First-principles data

| formula | symmetry | experiment | method | r²SCAN energy gap without spin-orbit interaction [eV] |
|---|---|---|---|---|
| monoclinic CsAuSe3 | No. 15 | - | r2SCAN | 1.26 |
| Ba2MoN3 | P-1 | - | r2SCAN | 0.75 |
| rhombohedral RaHfF6 | No. 166 | - | r2SCAN | 7.78 |
| trigonal Ba3CaRe2N6 | No. 164 | - | r2SCAN | 1.80 |
| rhombohedral Rb4HgBi2 | No. 166 | - | r2SCAN | 0.75 |
| orthorhombic Lu(SH)S | No. 36 | - | r2SCAN | 2.41 |
| monoclinic KSnH3 | No. 11 | - | r2SCAN | 2.23 |
| C4H10N4Na2O7 | P-1 | - | r2SCAN | 3.26 |
| orthorhombic HgCd2Se2S | No. 36 | - | r2SCAN | 0.70 |
| triclinic C8H28Cl8N4O2Sn | No. 2 | - | r2SCAN | 3.64 |
| CaSn3Te4 | I4/mmm | - | r2SCAN | 0.28 |
| monoclinic C12H6N18ORb2 | No. 15 | - | r2SCAN | 3.83 |
| NbTeO5 | P1 | - | r2SCAN | 2.53 |
| monoclinic Tl2CeCu2S4 | No. 12 | - | r2SCAN | 0.43 |
| hexagonal RbBa(CO3)F | No. 187 | - | r2SCAN | 4.57 |
| ZnCN2 | R-3m | ZnCN2 (I-42d): band gap 4.32 eV (indirect gap) | r2SCAN | 2.53 |